Task: estimate the r2SCAN+rVV10 result for amorphous Ge15Se45Te40 (remark: a learned potential made the glass).
Answer: vibrational entropy at 300 K 5.47 k_B per atom and zero-point vibrational energy (ZPVE) 22.8 meV atom⁻¹

Task: estimate the r2SCAN meta-GGA result for Nb4Sn2CN (space group P-3m1).
Answer: hull distance 76 meV atom⁻¹, E$_{coh}$ 6.14 eV atom⁻¹, DOS at the Fermi level 0.42 per eV per atom, bare linear specific-heat coefficient γ$_b$ 7.92 mJ/(mol K²), mass density 8.35 g/cm³ and spin-orbit-corrected formation energy per atom -0.562 eV atom⁻¹

Task: estimate the r2SCAN meta-GGA result for CuZnW$_2$O$_8$ (space group P1).
Answer: heat capacity at constant volume (50 K) 36 J/(mol K), heat capacity at constant volume (100 K) 94 J/(mol K), heat capacity at constant volume (200 K) 176 J/(mol K), heat capacity at constant volume (298 K) 222 J/(mol K), heat capacity at constant volume (600 K) 274 J/(mol K) and heat capacity at constant volume (1000 K) 289 J/(mol K)

Task: estimate the r2SCAN meta-GGA result for PtZn$_5$ (space group Cmmm).
Answer: hull distance 55 meV atom⁻¹, E$_{coh}$ 2.44 eV atom⁻¹, DOS at the Fermi level 0.24 per eV per atom, bare linear specific-heat coefficient γ$_b$ 3.36 mJ/(mol K²), mass density 10.35 g/cm³ and spin-orbit-corrected formation energy per atom -0.258 eV atom⁻¹

Q: What does r2SCAN meta-GGA give for CoSn$_2$ (cobalt distannide) (space group C2/m)?
A: The hull distance is 144 meV atom⁻¹, the E$_{coh}$ is 3.61 eV atom⁻¹, the DOS at the Fermi level is 0.40 per eV per atom, the bare linear specific-heat coefficient γ$_b$ is 2.85 mJ/(mol K²), the mass density is 8.46 g/cm³ and the spin-orbit-corrected formation energy per atom is 0.147 eV atom⁻¹.

Q: What does r2SCAN meta-GGA give for Ni$_5$Pd$_2$Pt$_5$ (space group C2/m)?
A: The hull distance is 41 meV atom⁻¹, the E$_{coh}$ is 5.06 eV atom⁻¹, the DOS at the Fermi level is 1.08 per eV per atom, the bare linear specific-heat coefficient γ$_b$ is 30.5 mJ/(mol K²), the mass density is 15.2 g/cm³ and the spin-orbit-corrected formation energy per atom is -0.067 eV atom⁻¹.

Q: What does r2SCAN meta-GGA give for Pd$_3$Pb with 2 of 15 Pd atoms replaced by Fe and 1 of 5 Pb atoms by Sn (remark: it fails the test of stability)?
A: The reaction volume change ΔV/V$_0$ (elements → compound) is -10.2 %, the formation energy relative to the pure elements is -0.254 eV/atom and the energy above the convex hull of competing phases is 0.078 eV/atom.

Task: estimate the r2SCAN meta-GGA result for SrPtSn$_2$ (space group Immm).
Answer: hull distance 10 meV atom⁻¹, E$_{coh}$ 4.30 eV atom⁻¹, DOS at the Fermi level 0.35 per eV per atom, bare linear specific-heat coefficient γ$_b$ 3.32 mJ/(mol K²), mass density 8.48 g/cm³ and spin-orbit-corrected formation energy per atom -0.783 eV atom⁻¹

Task: estimate the r2SCAN meta-GGA result for Sc$_6$Fe (space group Pnma).
Answer: hull distance 106 meV atom⁻¹, E$_{coh}$ 4.05 eV atom⁻¹, DOS at the Fermi level 0.77 per eV per atom, bare linear specific-heat coefficient γ$_b$ 12.67 mJ/(mol K²) and mass density 3.39 g/cm³

Task: estimate the r2SCAN, harmonic, at constant volume result for AgZn2InTe4 (space group I-42m).
Answer: constant-volume heat capacity at 298 K (r2SCAN, harmonic approximation) 193.6 J/(mol K)

Q: What does PET-MAD corrected by r2SCAN, by thermodynamic integration give for tetragonal Mo5Si3 (space group I4/mcm)?
A: The melting temperature T$_m$ is 2445 K, the latent heat of melting from a potential corrected by density functional theory is 342.4 kJ/mol and the ΔV/V on melting (DFT-corrected MLIP) is 7.5 %.
Experiment gives it a melting point of 2180 °C (tetragonal).

Q: What does r2SCAN meta-GGA give for Mg$_6$Ir$_{11}$B$_6$ (space group Pmmm)?
A: The hull distance is 0.0 meV atom⁻¹, the E$_{coh}$ is 5.99 eV atom⁻¹, the DOS at the Fermi level is 0.17 per eV per atom, the bare linear specific-heat coefficient γ$_b$ is 9.0 mJ/(mol K²), the mass density is 13.26 g/cm³ and the spin-orbit-corrected formation energy per atom is -0.501 eV atom⁻¹.

Q: What does r2SCAN meta-GGA give for Y8Ge3SeS4 (space group R-3m)?
A: The hull distance is 20 meV atom⁻¹, the E$_{coh}$ is 5.53 eV atom⁻¹, the DOS at the Fermi level is 0.22 per eV per atom, the bare linear specific-heat coefficient γ$_b$ is 8.2 mJ/(mol K²) and the mass density is 5.05 g/cm³.

Q: What does r2SCAN meta-GGA give for Na$_2$CaP$_4$O$_{12}$ (space group P4/nbm)?
A: The phonon entropy S$_{ph}$(50 K) is 17 J/(mol K), the phonon entropy S$_{ph}$(100 K) is 74 J/(mol K), the phonon entropy S$_{ph}$(200 K) is 200 J/(mol K), the phonon entropy S$_{ph}$(298 K) is 310 J/(mol K), the phonon entropy S$_{ph}$(600 K) is 562 J/(mol K) and the phonon entropy S$_{ph}$(1000 K) is 781 J/(mol K).

Task: estimate the PBEsol+DMFT result for BaSr2RhO5 (space group Immm).
Answer: linear specific heat coefficient γ 19.863 mJ/(mol K²)

Q: What does r2SCAN meta-GGA give for BaPt$_5$Si$_{12}$ (space group C2/m)?
A: The hull distance is 9 meV atom⁻¹, the E$_{coh}$ is 5.31 eV atom⁻¹, the DOS at the Fermi level is 0.17 per eV per atom, the bare linear specific-heat coefficient γ$_b$ is 7.2 mJ/(mol K²), the mass density is 7.87 g/cm³ and the spin-orbit-corrected formation energy per atom is -0.506 eV atom⁻¹.

Task: estimate the r2SCAN+U result for ZnMn(CO$_3$)$_2$ (space group R$\bar{3}$).
Answer: phonon entropy S$_{ph}$(50 K) 8 J/(mol K), phonon entropy S$_{ph}$(100 K) 38 J/(mol K), phonon entropy S$_{ph}$(200 K) 107 J/(mol K), phonon entropy S$_{ph}$(298 K) 163 J/(mol K), phonon entropy S$_{ph}$(600 K) 291 J/(mol K) and phonon entropy S$_{ph}$(1000 K) 403 J/(mol K)

Task: estimate the r2SCAN meta-GGA result for PtZnAl (space group Cmcm).
Answer: hull distance 111 meV atom⁻¹, E$_{coh}$ 4.27 eV atom⁻¹, DOS at the Fermi level 0.28 per eV per atom, bare linear specific-heat coefficient γ$_b$ 1.98 mJ/(mol K²), mass density 10.69 g/cm³ and spin-orbit-corrected formation energy per atom -0.668 eV atom⁻¹

Q: What does Eliashberg theory (on r2SCAN's linear response, with PBEsol's spin-orbit correction) give for PdBi (space group P6$_3$/mmc) (spin-orbit: if heavy)?
A: The isotropic Eliashberg T$_c$ is 0.3 K, the anisotropic Eliashberg T$_c$ (r2SCAN, with any spin-orbit correction) is 0.3 K, the electron-phonon coupling strength is 0.44, the ω$_{log}$ (r2SCAN, with any SOC correction) is 8.1 meV, the Sommerfeld coefficient γ (r2SCAN, SOC-corrected where applicable) is 2.78 mJ/(mol K²) and the defect-free London length λ$_L$ calculated with r2SCAN, including the spin-orbit correction if any is 39 nm.
When PdBi (P21) is measured, the Sommerfeld coefficient is 4.42 mJ/(mol K²) (below 5 K, from the heat capacity, on a single crystal). When PdBi (α, P21) is measured, the superconducting temperature is 3.7 K (single crystal, tunnel diode oscillator).

Q: What does r2SCAN meta-GGA give for Zr6MnAs2 (space group P-62m)?
A: The hull distance is 50 meV atom⁻¹, the E$_{coh}$ is 5.50 eV atom⁻¹, the DOS at the Fermi level is 0.61 per eV per atom, the bare linear specific-heat coefficient γ$_b$ is 12.87 mJ/(mol K²) and the mass density is 6.98 g/cm³.

Task: estimate the PBEsol+DMFT result for Ti8Cr (space group I4/mmm).
Answer: linear specific heat coefficient γ 53.964 mJ/(mol K²)

Q: What does r2SCAN meta-GGA give for CoFeLa2Ge4 (space group Amm2, #38)?
A: The hull distance is 49 meV atom⁻¹, the E$_{coh}$ is 4.68 eV atom⁻¹, the DOS at the Fermi level is 0.54 per eV per atom, the bare linear specific-heat coefficient γ$_b$ is 10.24 mJ/(mol K²) and the mass density is 7.17 g/cm³.

Q: What does PBEsol+DMFT give for RhCo$_6$Pt (space group P4/mmm) (under biaxial strain of -1.5% in the (100) plane)?
A: The linear specific heat coefficient γ is 97.04 mJ/(mol K²).

Q: What does r2SCAN+U give for CuPtO2 (space group Pmmm)?
A: The hull distance is 75 meV atom⁻¹, the DOS at the Fermi level is 0.33 per eV per atom, the bare linear specific-heat coefficient γ$_b$ is 3.16 mJ/(mol K²), the mass density is 10.1 g/cm³ and the spin-orbit-corrected formation energy per atom is -0.665 eV atom⁻¹.